According to MACE-MPA-0+D3(BJ) (machine-learned potential), Bi2OSe2 (C2/m) has a lowest optical phonon at the zone centre (negative if imaginary) of 35.35 cm⁻¹.
At the r2SCAN+rVV10 level, Sr2CaMgSe4 (P2/m) (at 300 K) shows a frequency below which heat is carried in 100 nm grains (50%) of 71 cm-1 and a frequency below which heat is carried in 100 nm grains (90%) of 147 cm-1.
At the DFT-PBEsol level, ZnIn3AsTe4 (P1) shows a formation energy of -0.3 eV/atom.
At the r2SCAN+rVV10 with HSE06 band edges level, Si replacing Al in InAlSb2 (I-42d) (under the most favorable growth conditions for the defect) (remark: further charges may be stable) shows a formation energy with Fermi level at valence band top (charge +1) of 0.14 eV, a formation energy with Fermi level at valence band top (charge 0) of 1.46 eV, a formation energy with Fermi level at valence band top (charge -1) of 2.76 eV, a formation energy with Fermi level at valence band top (charge -2) of 4.68 eV and a formation energy with Fermi level at valence band top (charge -3) of 6.38 eV.
According to DFT-r2SCAN, Pd3Ag2 (R-3m) has a states at the Fermi level of 0.72 per eV per atom.
According to DFT-r2SCAN, tantalum hemicarbide (Ta2C) (Pnnm) has a volume of 14 Å³/atom. In experiments on Ta2C (P-3m1), the volume is 13.77 Å³/atom (293 K, diffraction).
At the r2SCAN+rVV10 shifted to the HSE06 gap level, RbCuThSe3 (Cmcm) shows a refractive index at 589 nm (along a) of 2.66, a refractive index at 589 nm (along b) of 2.39 and a refractive index at 589 nm (along c) of 2.68.
At the DFT-PBEsol level, Ti2S (P6_3/mmc) (at the lattice parameters of Hf2S) shows a density of states within about 0.2 eV of the Fermi level of 0.947 states/eV per atom.
According to DFT-r2SCAN, CdZnSeS (P3m1) (remark: signs depend on the cell's orientation) has a piezoelectric strain coefficient (d15) of -7.2 pC/N, a piezoelectric strain coefficient (d22) of 7.1 pC/N, a piezoelectric strain coefficient (d31) of -1.5 pC/N and a piezoelectric strain coefficient (d33) of 2.3 pC/N.
According to DFT-r2SCAN, Nb4InC2Se (P-6m2) has a resistivity times mean free path along worst axis of 40.8 ×10⁻¹⁶ Ω m².
At the DFT-r2SCAN level, AcAgHg (P-6m2) shows a formation energy of -0.5 eV/atom.
At the r2SCAN+rVV10 level, CuUSn2S5 (Cmc2_1) shows a formation energy of -0.9 eV/atom.
At the DFT-r2SCAN level, the LaCo2AsN (001) surface (Cmcm) (terminated by half a plane of LaAs over Co) shows a surface energy of 1.3 J/m2.
According to DFT-PBEsol, β-copper mercury iodide (+3% uniaxial strain parallel to [001]) has an energy relative to the unstrained cell of 1.401 meV/atom and a uniaxial stress, positive in tension of 0.477 GPa.
At the r2SCAN+rVV10 level, the Ag2ZrTe3 (40-1) surface (C2/m) (terminated by Te over half a plane of Ag and Te) shows a surface energy of 0.4 J/m2.
At the DFT-PBEsol level, CoNi7 (Fm-3m) shows a magnetic moment of 0.7 μB/atom.